Simulation summary

r2SCAN predicts that Cu2MnTi3S8 (R-3m) has an elastic constant (C11) of 149 GPa, an elastic constant (C12) of 60.0 GPa, an elastic constant (C13) of 58.5 GPa, an elastic constant (C33) of 156 GPa, an elastic constant (C44) of 29.2 GPa and an elastic constant (C14) of 6.3 GPa. r2SCAN predicts that RuNb2O6 (Pbcn) has a calculated least direct gap of 0.48 eV. PBEsol predicts that TiTaAl2 (I4/mmm) has a volume of 16 Å³ per atom. MACE-MPA-0 (machine-learned potential) predicts that NbTe4 (P4/mcc) has a volume of 29 Å³ per atom. In the lab, it shows a volume of 28.88 Å³/atom (diffraction). HSE06 predicts that Y2PtZn (P4/mmm) has a calculated band gap of 0.0 eV. PBEsol predicts that Mn4TaNbO9 (P3c1) (on the lattice of Mg4TaNbO9) has a net moment of 1.3 μB per atom. r2SCAN gives TaMoC (C2/m) a mean interband ε2 from 800 to 2500 nm of 34. r2SCAN predicts that Sc2SnGeO7 (Cm) has a calculated band gap of 4.3 eV. r2SCAN gives ErCu2Ge2 (I4/mmm) a vibrational free energy (50 K) of 27 meV/atom, a vibrational free energy (100 K) of 23 meV/atom, a vibrational free energy (200 K) of 2 meV/atom, a vibrational free energy (298 K) of -31 meV/atom, a vibrational free energy (600 K) of -174 meV/atom and a vibrational free energy (1000 K) of -423 meV/atom. r2SCAN predicts that HfMnAs (Pnma) has a quadrupole coupling size (Mn) of 17.9 MHz, a highest NQR line (Mn) of 5.01 MHz, a field gradient Vzz (As) of -3.63 ×10²¹ V/m², a field gradient's asymmetry (As) of 0.96, a quadrupole coupling size (As) of 27.3 MHz and a highest NQR line (As) of 15.6 MHz. r2SCAN gives ScZr2Au (P4mm) a plasma frequency of 3.02 eV, a rms Fermi velocity of 3.31 ×10⁵ m/s, a resistivity times mean free path of 19.5 ×10⁻¹⁶ Ω m², a lowest plasma frequency of 2.75 eV, a highest plasma frequency of 3.14 eV and a resistivity times mean free path along best axis of 18.5 ×10⁻¹⁶ Ω m². optB88-vdW gives zinc-blende GaP (F-43m) a TO phonon at Γ of 345 cm⁻¹. Experiment gives GaP (F-43m) a zone-centre TO phonon of 367 cm⁻¹ (300 K). r2SCAN+rVV10 predicts that Pa2Se4Cl (Ima2) has a calculated band gap with spin-orbit coupling of 0.00 eV. r2SCAN+U predicts that CoCO3 (Cmcm) has a mean Bader basin volume (Co) of 9.3 Å³, a mean Bader basin volume (C) of 3.1 Å³ and a mean Bader basin volume (O) of 12.2 Å³. r2SCAN+rVV10 predicts that the (001) surface of C24H22Na2O12P4 (P-1) (terminated by Na over O) has a surface energy of 0.5 J/m². r2SCAN gives InGa3Al2N6 (C222) a hole mass (harmonic mean over directions) of 0.475 m_e, a shear modulus (Hill average) of 103.6 GPa, a Young's modulus (Hill average) of 263.2 GPa, a Poisson's ratio (Hill average) of 0.270 and a Vickers hardness (empirical estimate) of 15.65 GPa. HSE06 + spin-orbit coupling gives positive charge carriers (holes) in Be4Te3Se (P-4m2) a Seebeck coefficient at 300 K (doping 1e+18 per cm³) of 380 μV/K, a Seebeck coefficient at 300 K (doping 1e+19 per cm³) of 204 μV/K, a Seebeck coefficient at 300 K (doping 1e+20 per cm³) of 95 μV/K and a Seebeck coefficient at 300 K (doping 1e+21 per cm³) of 21 μV/K. r2SCAN predicts that CoAl2 (Fddd) has an electrons per atom (filled shells, Co 3d) of 8.1, a band centre from the Fermi level (filled shells, Co 3d) of -1.78 eV, an electrons per atom (filled shells, Al 3p) of 2.1 and a band centre from the Fermi level (filled shells, Al 3p) of -4.05 eV. r2SCAN predicts that SrZnSbF (P4/nmm) has a quadrupole coupling size (Zn) of 3.83 MHz, a highest NQR line (Zn) of 1.15 MHz, a field gradient Vzz (Sb) of 0.68 ×10²¹ V/m², a field gradient's asymmetry (Sb) of 0.00, a quadrupole coupling size (Sb) of 8.96 MHz and a highest NQR line (Sb) of 2.69 MHz. r2SCAN gives MgNi3Si2 (P6/mmm) a bulk modulus of 159 GPa. r2SCAN gives Sc2Ru3Ga5 (C2/c) an energy of formation of -0.5 eV per atom. r2SCAN predicts that CsAu3Pb4 (Cmcm) has a volume of 31 Å³ per atom. rev-vdW-DF2 predicts that OsHBr2Cl4 (C2/m) (-1% biaxial strain in the (100) plane) has a volume of 24 Å³ per atom. r2SCAN gives Mg4In7Sn (P-1) an energy of formation of -0.1 eV per atom. r2SCAN+rVV10 gives NH4PH2S2 (Cmme) a hole mass (along b) of 0.44 m_e, a hole mass (along c) of 0.80 m_e and a hole mass (along a) of 32 m_e. HSE06 gives AgPt2Se3 (P-3m1) a calculated least direct gap of 0.88 eV, a density of 9.64 g/cm³ and an energy above competing phases of -11 meV/atom. r2SCAN predicts that Li6Be3(BO3)4 (P-1) has a r2SCAN gap without the coupling of 6.26 eV. HSE06 gives HfNbTe4 (P-3m1) a density of states within about 0.4 eV of the Fermi level of 0.364 states/eV per atom. r2SCAN predicts that TbNi2Sb2 (P4/nmm) has a permittivity at 633 nm (ε1) of 0.56 and a permittivity at 633 nm (ε2) of 19. r2SCAN predicts that Heusler TiCo2Si has an energy of formation of -0.7 eV per atom. When TiCo2Si (Fm-3m) is measured, the formation enthalpy is -245.6 kJ/mol, or -0.6364 eV/atom (powder, 298 K, high-temperature direct synthesis calorimetry). PBEsol gives FeNi5 (Cmmm) a resistivity at 300 K (a) of 1.9 μΩ cm, a resistivity at 300 K (b) of 2.0 μΩ cm and a resistivity at 300 K (c) of 2.0 μΩ cm. r2SCAN+rVV10 predicts that C8H16N2O2 (P21/c) has a shear modulus of 6.5 GPa, a Young's modulus of 16.6 GPa, a Poisson ratio of 0.28, a density of 1.21 g/cm³, a hydrostatic bulk modulus of 12.0 GPa and a universal anisotropy index of 2.6.